formula; space group; case; functional; result; expt.
PbGeSeTe; R3m; on the lattice of PbSnSeTe; GGA-PBEsol; computed band gap 0.68 eV; -
Pt; Fm-3m; -; GGA-PBEsol; volume 15.0 Å³/atom; volume = 15.08 Å³/atom (diffraction)